| compound | space group | system | theory | remark | volume [Å³/atom] | experiment |
|---|---|---|---|---|---|---|
| K2NaIn3I6 | C2/m, no. 12 | - | r2SCAN+rVV10 | - | 40.6 | - |
| HfNbO4 | P21/c | - | r2SCAN meta-GGA | - | 12.3 | - |
| Rb2TeBr2Cl2I2 | C2/m, no. 12 | - | r2SCAN meta-GGA | - | 37.5 | - |
| In4BAs4Sb | R3m | - | HSE06 hybrid DFT | - | 26.8 | - |
| Sr2P2S6 | R-3, no. 148 | - | r2SCAN+rVV10 | - | 24.2 | - |
| Ca3Ag8Zn3 | Immm, no. 71 | - | r2SCAN meta-GGA | - | 20.6 | - |
| NaMg2AlSeS3 | Cm, no. 8 | +1% biaxial strain in the (010) plane | r2SCAN meta-GGA | - | 23.7 | - |
| RuAsTe | P2_1/c, no. 14 | - | r2SCAN meta-GGA | - | 19.9 | - |
| Cd2Zn2S3Se | R3m, no. 160 | - | r2SCAN meta-GGA | - | 23.2 | - |
| Ti2Ni3Zn | P4/mmm, no. 123 | - | r2SCAN meta-GGA | - | 12.8 | - |
| PtSn2S5Se | P3m1 | - | rVV10 | - | 22.6 | - |
| PaAsSe | P4/nmm, no. 129 | - | mBEEF | doubtful | 21.9 | - |
| CaO2 (calcium peroxide) | Cmcm, no. 63 | - | DFT (PBEsol) | - | 13.9 | - |
| LuF3 (lutetium fluoride) | Pm-3m, no. 221 | started as R-3c | r2SCAN+D3(BJ)-ATM | - | 19.3 | - |
| Mo2IrPt5 | Amm2 | +2% biaxial strain in the (001) plane | SOGGA | - | 15.1 | - |
| Sr2HfSnO6 | Fm-3m, no. 225 | at 10 GPa | DFT (PBEsol) | - | 12.9 | - |
| NiO (nickel oxide) | P4_2/mmc, no. 131 | - | TM | - | 9.8 | NiO (Fm-3m): volume = 9.08 Å³/atom (diffraction) |
| CaCu5-type GdFe5 | - | - | r2SCAN meta-GGA | - | 15.1 | volume = 14.36 Å³/atom (diffraction) |
| C15H13Cl2N3O5 | Cc, no. 9 | - | r2SCAN+rVV10 | - | 10.0 | - |
| NaCuIn2Te4 | I-4, no. 82 | - | r2SCAN meta-GGA | - | 34.0 | - |
| KLiInI3 | P2_1/m, no. 11 | - | r2SCAN+rVV10 | - | 41.1 | - |
| Cd3PbTa4O14 | R-3m, no. 166 | - | MACE-MPA-0+D3(BJ) (machine-learned potential) | - | 13.3 | - |
| Ag2ZnSiO4 | I-4, no. 82 | - | r2SCAN meta-GGA | - | 12.9 | Ag2ZnSiO4 (Pc): volume = 12.98 Å³/atom (diffraction) |
| La8Sb3As2S3 | C2/m | -0.5% uniaxial strain along [001] | HSE06 hybrid DFT | - | 30.0 | - |
| SrPd4As6 | C2/c, no. 15 | - | r2SCAN meta-GGA | - | 19.8 | - |
| C14H15N3O | P21 | - | r2SCAN+rVV10 | - | 8.8 | - |
| RaAlInTe4 | I222, no. 23 | -2.4% uniaxial strain along [100] | r2SCAN meta-GGA | - | 38.5 | - |
| LaMgTiN3 | Cmcm, no. 63 | - | r2SCAN meta-GGA | - | 13.1 | - |
| Co2Pd3Ni2 | R3m, no. 160 | - | SevenNet-l3i5 (machine-learned potential) | - | 13.1 | - |
| Zn2Si2P3Sb | C2, no. 5 | - | r2SCAN meta-GGA | - | 20.8 | - |
| Hf2Se3Te | Cm, no. 8 | at 2 GPa | r2SCAN+D3(BJ) | - | 25.3 | - |
| β-gallium nitride | - | +2.25% uniaxial strain along [111] | WC | - | 11.6 | unstrained GaN (P63mc): volume = 11.52 Å³/atom (diffraction) |